Computed values

At the r2SCAN+U level, Na2FeCl4 (space group Pbam, #55) shows a C11 of 55.4 GPa, a C12 of 24.3 GPa, a C13 of 17.5 GPa, a C22 of 42.0 GPa, a C23 of 22.9 GPa and a C33 of 55.0 GPa.
According to hybrid DFT (HSE06), Nb5Fe (space group P4/mmm, #123) (+1.6% biaxial strain in the (001) plane, other dimensions held) has a frequency of the lowest Γ-point optical mode (negative values denote imaginary frequencies) of -51.98 cm⁻¹.
At the DFT (PBEsol) level, CuAl2AsSe2 (space group I-4m2, #119) (remark: without LO-TO splitting) shows a maximum zone-center phonon frequency (no LO-TO splitting) of 396 cm⁻¹.
According to r2SCAN with HSE06 band edges, interstitial hydrogen (H_i) in orthorhombic Cs2SO4 (in the growth that favours it most) has an E_form at the VBM (q = +1) of -1.62 eV, an E_form at the VBM (q = 0) of 3.36 eV and an E_form at the VBM (q = -1) of 6.46 eV.
At the PET-OMat-S (machine-learned potential) level, Si3C (space group P-4m2, #115) (-0.8% biaxial strain in the (001) plane) shows a total energy per atom referenced to zero strain of 1.153 meV/atom and a direction-averaged in-plane stress σip (positive for tension) of -1.537 GPa.
According to DFT (r2SCAN), CoNi2Pt (space group P4/mmm) has a CIELAB lightness L* of 85, an a* coordinate in CIELAB color space of 0.00, a color parameter b* of 0.00 and a metric chroma C*ab of 0.00.
According to DFT (r2SCAN), AgNpZrS4 (space group Imma, #74) has a magnetic moment of 0.00 μ_B/atom.
At the HSE06+D3 level, a sheet of HfSe2 (space group R-3m) (2 layers) shows a cleaving energy of 0.23 J/m2.
At the hybrid DFT (HSE06) level, Nb2NiS5 (space group C2/m, #12) shows a computed E_gap of 0.00 eV.
According to DFT (r2SCAN), Ag5MgSbO6 (space group P-31c) has a mean vibrational wavenumber of the Ag sublattice of 112 cm⁻¹, a mean vibrational wavenumber of the Mg sublattice of 296 cm⁻¹, a mean vibrational wavenumber of the Sb sublattice of 223 cm⁻¹ and a mean vibrational wavenumber of the O sublattice of 426 cm⁻¹.
At the DFT (r2SCAN) level, Ti3TaMn (space group C2/m) shows a magnetic moment of 0.00 μ_B/atom.
According to DFT (r2SCAN), KVTeO5 (space group P21/c, #14) has a V/N of 15.4 Å³/atom. Experiment gives KVTeO5 (P21/c) a volume of 15.41 Å³/atom (293 K, diffraction).